DFT results

As measured, unstrained Ba2BiSbO6 (C2/m) has a volume of 15.54 Å³/atom (diffraction). Calculations on Ba2BiSbO6 [C2/m] (+2% uniaxial strain along [100]) with BLYP+D3 yield a volume of 17 Å³ per atom.

Calculations on ZrNi₄Zn₈ [I4/mmm, tetragonal] with DFT (r2SCAN) yield an energy of formation of -0.3 eV per atom.

In the lab, Mn5(HPO4)2(PO4)2·4H2O (C2/c) shows a density of 3.19 g/cm³ (hureaulite, monoclinic, specific gravity of mineral). With r2SCAN+U, we obtain for Mn5(HPO4)2(PO4)2·4H2O [C2/c] an energy above hull of 0.0 meV/atom and a density of 3.19 g/cm³.

With DFT (r2SCAN), we obtain for HfRhPdZn [I4̄m2, tetragonal] a mean interband ε2 from 800 to 2500 nm of 23.

Calculations on Ba₈RhPd₅ [I4̄, tetragonal] with DFT (r2SCAN) yield a mean Bader charge (Ba) of 1.10 e, a mean Bader charge (Rh) of -1.68 e and a mean Bader charge (Pd) of -1.43 e.

Calculations on Rb₂PrPuO₆ [Fm3̄m, cubic] with DFT (r2SCAN) yield a distance to the next valence band of its spin of 0.00 eV.

With DFT (r2SCAN), we obtain for TiTaNb [P3m1] a shear modulus of 50.2 GPa, a Young's modulus of 136 GPa, a Poisson ratio of 0.35, a density of 10 g/cm³ and a hydrostatic bulk modulus of 152 GPa.

Calculations on amorphous Hf62Si38 oxynitride with 11% N with r2SCAN+rVV10 (remark: a learned potential made the glass) yield a mean Born charge (Hf) of 4.73 e, a mean Born charge (N) of -2.58 e, a mean Born charge (O) of -2.20 e and a mean Born charge (Si) of 3.48 e.